First-principles data

compound; space group; case; theory; result; experimental value
HgIn2S4; #227; at the r²SCAN equilibrium geometry; r²SCANh; calculated smallest direct gap 1.74 eV; smallest direct gap 1.75 eV (optical reflection)
NaScGe2Cl8; #2; -; r²SCAN+rVV10; calculated smallest direct gap 3.19 eV; -
KNaHg2Br6; R-3; -; HSE06 hybrid DFT; "calculated smallest direct gap 3.56 eV; calculated E_gap with SO coupling 3.45 eV; calculated direct band gap with SOC 3.45 eV"; -
Rb3Y3PuS8; #166; -; r²SCAN+rVV10; calculated smallest direct gap 0.98 eV; -
rutile MnF2; P42/mnm; -; LAK; calculated smallest direct gap 2.99 eV; band gap 9.0 eV (rutile)
SrCa2MnCl8; #10; -; HSE06 hybrid DFT; calculated smallest direct gap 5.75 eV; -
zinc-blende ZnS; F-43m; -; HSE06 hybrid DFT; calculated smallest direct gap 3.43 eV; band gap 3.54 eV (β, 300 K)
Rb2AgNbTe4; #70; -; r²SCAN+rVV10; "calculated smallest direct gap 1.48 eV; calculated E_gap with SO coupling 1.32 eV"; -